Simulation summary

formula & symmetry & system & method & remark & result & measured \\
\hline
BaSrAg2S2Se & No. 8 & at 1 GPa & r²SCAN & - & a 14.65 Å; lattice parameter b 4.379 Å; cell length c 6.070 Å; ρ 5.242 g/cm^3; mean distance to the closest neighbouring atom 2.687 Å; shortest Se–neighbor distance in the first coordination shell 2.677 Å & - \\
RbLaIn2Br6 & No. 146 & - & r²SCAN & - & a 8.344 Å; cell length c 20.62 Å; ρ 3.740 g/cm^3; mean distance to the closest neighbouring atom 3.057 Å & - \\
SrAl2PtPb & No. 42 & - & r²SCAN & - & a 6.239 Å; lattice parameter b 6.251 Å; cell length c 11.76 Å; ρ 7.877 g/cm^3; mean distance to the closest neighbouring atom 2.728 Å; mean interatomic distance between strontium and its 16 nearest neighbouring atoms 3.557 Å & - \\
BiTl2FeO6 & P1 & spins parallel & GGA-PBEsol & - & a 5.651 Å; lattice parameter b 5.651 Å; cell length c 5.914 Å; ρ 9.369 g/cm^3; mean distance to the closest neighbouring atom 2.096 Å & - \\
TiSe & No. 194 & +1% uniaxial strain along [0001] & GGA-PBEsol & - & a 3.346 Å; cell length c 6.828 Å; ρ 6.362 g/cm^3; mean distance to the closest neighbouring atom 2.578 Å; shortest Se–neighbor distance in the first coordination shell 2.578 Å; largest Se–ligand distance in the first coordination shell 2.578 Å & unstrained TiSe (NiAs type, P63/mmc): a = 3.572, c = 6.205 Å \\
MgSnO3 & No. 38 & - & HSE & - & a 3.186 Å; lattice parameter b 5.885 Å; cell length c 8.894 Å; ρ 3.804 g/cm^3; mean distance to the closest neighbouring atom 1.951 Å; mean interatomic distance between magnesium and its 5 nearest neighbouring atoms 2.061 Å & - \\
BaAgGe3 & No. 42 & - & r²SCAN & doubtful: the k-mesh, or the interpolation on it, may be too coarse & a 6.586 Å; lattice parameter b 6.630 Å & - \\
C15 HfZn2 & - & - & revPBE+D3 & - & a 7.220 Å & a = 7.32 Å (experimental value quoted from Drašner and Blažina) \\
cubic ZrO2 & - & - & rVV10 & - & a 5.145 Å & a = 5.07 Å (fluorite) \\
cubic MgZrF6 & - & - & HSE & - & a 7.991 Å; ρ 2.988 g/cm^3; mean distance to the closest neighbouring atom 1.990 Å & - \\
Sn2Pb2S2TeSe & No. 6 & -1.2% uniaxial strain along [100] & r2SCAN+rVV10 & - & a 4.588 Å; lattice parameter b 4.215 Å; cell length c 11.75 Å; ρ 6.742 g/cm^3; mean distance to the closest neighbouring atom 2.760 Å; shortest Pb–neighbor distance in the first coordination shell 2.860 Å & - \\
Y2WMoSi2C & No. 8 & -1% uniaxial strain along [001] & r²SCAN & - & a 11.03 Å; lattice parameter b 3.852 Å; cell length c 7.060 Å; ρ 7.124 g/cm^3; mean distance to the closest neighbouring atom 2.307 Å; shortest C–neighbor distance in the first coordination shell 1.995 Å & - \\
C14H8N2Se3 & No. 29 & at 4 GPa & HSE06+D3 & - & a 14.62 Å; lattice parameter b 12.27 Å; cell length c 6.188 Å; ρ 2.639 g/cm^3; mean distance to the closest neighbouring atom 1.240 Å; shortest N–neighbor distance in the first coordination shell 1.321 Å & C14H8N2Se3 (Pca21): a = 16.166, b = 12.751, c = 6.638 Å (296 K, diffraction, on the paper's own axes) \\
YAB (YAl3(BO3)4) & - & - & rev-vdW-DF2 & - & a 9.333 Å; cell length c 7.243 Å & a = 9.295, c = 7.243 Å (huntite type, single crystal, X-ray diffraction) \\
BaSrPCl & No. 160 & - & r²SCAN & - & a 4.540 Å; cell length c 22.04 Å; ρ 3.690 g/cm^3; mean distance to the closest neighbouring atom 3.116 Å; mean interatomic distance between chlorine and its 6 nearest neighbouring atoms 3.329 Å & - \\
MnCo3Pt2Ni2 & No. 115 & - & r²SCAN & - & a 3.678 Å; cell length c 7.312 Å; ρ 12.41 g/cm^3; mean distance to the closest neighbouring atom 2.555 Å; shortest Co–neighbor distance in the first coordination shell 2.529 Å; largest Co–ligand distance in the first coordination shell 2.658 Å & - \\